Simulation summary

| compound | symmetry | system | measured | theory | result |
|---|---|---|---|---|---|
| Mo2PtCu | P4mm | - | - | PBEsol | wavenumber of the lowest-lying optical phonon at the Brillouin zone centre (negative if imaginary) 104.5 cm-1 |
| gallium tribromide | R-3c | - | - | PBEsol | wavenumber of the lowest-lying optical phonon at the Brillouin zone centre (negative if imaginary) 33.81 cm-1 |
| Mg2HgSeTe2 | I-4m2 | - | - | PBEsol | wavenumber of the lowest-lying optical phonon at the Brillouin zone centre (negative if imaginary) 28.58 cm-1 |
| NaGe2 | P-3m1 | keeping the SrGe2 lattice | - | PBEsol | wavenumber of the lowest-lying optical phonon at the Brillouin zone centre (negative if imaginary) 104.4 cm-1 |
| ordered ZnS0.5Se0.5 | P3m1 | uniaxial strain ε = +0.75% along [11-20] | - | PBE | wavenumber of the lowest-lying optical phonon at the Brillouin zone centre (negative if imaginary) 60.02 cm-1 |
| ZrPtGe | F-43m | - | - | PET-OMAD-S (machine-learned potential) | wavenumber of the lowest-lying optical phonon at the Brillouin zone centre (negative if imaginary) 177.4 cm-1; lattice thermal conductivity (κ_xx + κ_yy + κ_zz)/3 at 300 K 13.52 W/mK; mean phonon thermal conductivity κ_ph at 300 K, excluding phonon-isotope scattering 14.05 W/mK |
| MgZn2O3 | I-4m2 | (100)-plane biaxial strain: +1% | - | PBEsol | wavenumber of the lowest-lying optical phonon at the Brillouin zone centre (negative if imaginary) 114.5 cm-1; lattice thermal conductivity (κ_xx + κ_yy + κ_zz)/3 at 300 K 30.32 W/mK; phonon thermal conductivity perpendicular to the c-axis at 300 K 33.40 W/mK; mean phonon thermal conductivity κ_ph at 300 K, excluding phonon-isotope scattering 32.50 W/mK |
| WMoN | R3m | - | - | PET-OMat-S (machine-learned potential) | wavenumber of the lowest-lying optical phonon at the Brillouin zone centre (negative if imaginary) 140.9 cm-1 |
| antiperovskite rubidium auride oxide | - | - | - | PBEsol | wavenumber of the lowest-lying optical phonon at the Brillouin zone centre (negative if imaginary) 27.40 cm-1 |
| Li2VNbO6 | R3 | - | - | PET-OMat-S (machine-learned potential) | wavenumber of the lowest-lying optical phonon at the Brillouin zone centre (negative if imaginary) 146.1 cm-1 |
| GeO2 | P42/mnm | on the lattice of OsO2 | - | PBEsol | wavenumber of the lowest-lying optical phonon at the Brillouin zone centre (negative if imaginary) 130.2 cm-1 |
| LiI | P63mc | - | LiI (Fm-3m): electronic permittivity = 3.82 (square of refractive index, labelled sodium D line), linear thermal expansion coefficient = 56 10⁻⁶/K (273 to 350 K), linear thermal expansion coefficient = 59 10⁻⁶/K (295 K, compiled room-temperature measurements), linear thermal expansion coefficient = 59.4 10⁻⁶/K (293 K), Grüneisen parameter = 2.22 (298.15 K, thermodynamic) | LDA | wavenumber of the lowest-lying optical phonon at the Brillouin zone centre (negative if imaginary) 29.14 cm-1; average high-frequency dielectric constant 3.418; direction-averaged CLTE at 300 K 17.01 ppm/K; α_⊥c(300 K) 21.70 ppm/K; linear thermal expansion coefficient parallel to the c axis at 300 K 7.613 ppm/K; average Grüneisen parameter at 300 K 0.756 |
| AlB2-type niobium diboride | P6/mmm | uniaxial strain ε = +2% along [11-20] | - | PBE | wavenumber of the lowest-lying optical phonon at the Brillouin zone centre (negative if imaginary) 392.2 cm-1 |
| MoAl2 | P6/mmm | - | - | r2SCAN+SOC | wavenumber of the lowest-lying optical phonon at the Brillouin zone centre (negative if imaginary) -60.22 cm-1 |
| Cs2ClBr | P4/mmm | +1.2% biaxial strain in the (001) plane | - | PET-OMAD-S (machine-learned potential) | wavenumber of the lowest-lying optical phonon at the Brillouin zone centre (negative if imaginary) 34.54 cm-1 |
| ordered AlP0.5Sb0.5 | P-4m2 | P = 1 GPa | - | PBEsol | wavenumber of the lowest-lying optical phonon at the Brillouin zone centre (negative if imaginary) 87.00 cm-1; lattice thermal conductivity (κ_xx + κ_yy + κ_zz)/3 at 300 K 31.62 W/mK; phonon thermal conductivity perpendicular to the c-axis at 300 K 35.44 W/mK; c-axis phonon thermal conductivity κ_ph at T = 300 K 23.99 W/mK; mean phonon thermal conductivity κ_ph at 300 K, excluding phonon-isotope scattering 32.33 W/mK |